First-principles data

We ran Stillinger-Weber (force field) on Zn2Cd3SSe4 in R3m, no. 160 and found that its cell volume per atom is 25.0 A^3/atom.
When Rh4MnMg3 in Pmmm, no. 47 is calculated with r2SCAN, the cell volume per atom is 14.5 A^3/atom.
When Ti2Hf2O in P-3m1, no. 164 is calculated with r2SCAN, the cell volume per atom is 16.4 A^3/atom.
When BeZn3O4 in I-42m is calculated with r2SCAN, the cell volume per atom is 10.3 A^3/atom.
We ran CHGNet 0.3.0 (machine-learned potential) on cadmium selenide in Fm-3m, no. 225 (pressure: 2 GPa) and found that its cell volume per atom is 23.5 A^3/atom. Measurements on CdSe (P63mc) at ambient pressure find a volume of 28.05 Å³/atom (diffraction).
We ran HSE06 on PdPtTiY in F-43m, no. 216 and found that its cell volume per atom is 18.5 A^3/atom.
When Y5AsSe4 in Immm, no. 71 is calculated with HSE03, the cell volume per atom is 23.8 A^3/atom.
When MgSi5 in Pbcm, no. 57 is calculated with r2SCAN, the cell volume per atom is 20.6 A^3/atom.
We ran r2SCAN on Ga3Ir2Ca in Cmcm, no. 63 and found that its cell volume per atom is 17.9 A^3/atom.
We ran r2SCAN+rVV10 on Sr3RhSb3 in C2/m and found that its cell volume per atom is 30.2 A^3/atom.
We ran MACE-MPA-0 (machine-learned potential) on antifluorite potassium hexachlororhenate in Fm-3m, no. 225 (-1.5% uniaxial deformation along [001]) (remark: not the ground state) and found that its cell volume per atom is 29.0 A^3/atom. As measured, unstrained K2ReCl6 (Fm-3m) has a volume of 26.64 Å³/atom (diffraction).
When β-molybdenum ditelluride is calculated with r2SCAN+rVV10, the cell volume per atom is 26.1 A^3/atom. In experiments on MoTe2 (P63/mmc), the volume is 24.96 Å³/atom (diffraction).
When Al6GaN3As4 in R3m, no. 160 is calculated with r2SCAN, the cell volume per atom is 17.2 A^3/atom.
We ran HSE06 on V2Ti2CN in Imm2, no. 44 and found that its cell volume per atom is 11.8 A^3/atom.
We ran r2SCAN+rVV10 on C12H10CuIN6 in P-1, no. 2 and found that its cell volume per atom is 10.5 A^3/atom.
When AlCuNiTi in F-43m, no. 216 is calculated with r2SCAN, the cell volume per atom is 12.9 A^3/atom.
When VSn3O5 in P4mm, no. 99 is calculated with r2SCAN+U+rVV10, the cell volume per atom is 14.7 A^3/atom.
We ran r2SCAN on GaIn2Sc9 in P4/mmm, no. 123 and found that its cell volume per atom is 22.5 A^3/atom.
We ran HSEsol on CaPAs in P21/m and found that its cell volume per atom is 21.1 A^3/atom.
When ZnMg7Ge4 in P-43m, no. 215 is calculated with PBEsol, the cell volume per atom is 20.9 A^3/atom.
When V2WC in Cmcm, no. 63 (+2% uniaxial deformation along [100]) is calculated with r2SCAN, the cell volume per atom is 11.4 A^3/atom.
When La2Ni3ZnAs4 in P-4m2 is calculated with r2SCAN, the cell volume per atom is 17.6 A^3/atom.
We ran r2SCAN on MgRuF6 in P-31c and found that its cell volume per atom is 12.1 A^3/atom.
We ran r2SCAN on SnPd6Ta in P4/mmm, no. 123 and found that its cell volume per atom is 15.6 A^3/atom.
We ran r2SCAN on Sn6Mn6Dy in P6/mmm, no. 191 and found that its cell volume per atom is 19.3 A^3/atom.
We ran HSEsol on Cs2NaBiBr6 in Fm-3m and found that its cell volume per atom is 36.8 A^3/atom.
We ran r2SCAN+rVV10 on AgYTe2 in P3m1, no. 156 and found that its cell volume per atom is 31.3 A^3/atom.
When Au2Pd8Mg in C2/m, no. 12 is calculated with r2SCAN, the cell volume per atom is 15.5 A^3/atom.
We ran r2SCAN+rVV10 on Cs3EuP2S8 in P21 and found that its cell volume per atom is 28.6 A^3/atom.
We ran MACE-MPA-0 (machine-learned potential) on SrIn2O4 in Fd-3m and found that its cell volume per atom is 15.8 A^3/atom. In the lab, SrIn2O4 (Pnma) shows a volume of 13.10 Å³/atom (diffraction).
When SnCu4Sr2Ge3 in P-4m2, no. 115 is calculated with r2SCAN, the cell volume per atom is 19.3 A^3/atom.
When BiHfMg2O6 in R3, no. 146 ((0001)-plane biaxial strain: -2.4%) is calculated with PET-MAD-S 1.6 (machine-learned potential), the cell volume per atom is 11.6 A^3/atom.